Mg4RhPt [C2/m] by r2SCAN => computed energy gap including spin-orbit interaction 0.00 eV
MgHfZn2 [P4/mmm] by r2SCAN => computed energy gap including spin-orbit interaction 0.00 eV
Ni6Pt12Cu [#148] by r2SCAN => computed energy gap including spin-orbit interaction 0.00 eV
Mg8Cd8OSe8S7 [Cm] by HSEsol => computed energy gap including spin-orbit interaction 1.91 eV, crystallographic density D_x 4.21 g cm⁻³, energy above the convex hull of competing phases 114 meV atom⁻¹
HfTi2N2 [#71] by r2SCAN => computed energy gap including spin-orbit interaction 0.00 eV
BaSr3Ti4O12 [Im-3m] by HSE06 => computed energy gap including spin-orbit interaction 3.31 eV, crystallographic density D_x 5.42 g cm⁻³, energy above the convex hull of competing phases 6 meV atom⁻¹; vs measured: Ba0.25Sr0.75TiO3 (alloy, Pm-3m): band gap = 3.4 eV (film, UV-vis spectrophotometry)
YSc2IrO8 [#65] by r2SCAN => computed energy gap including spin-orbit interaction 0.00 eV
In2Sn7 [P-31m] by r2SCAN => computed energy gap including spin-orbit interaction 0.00 eV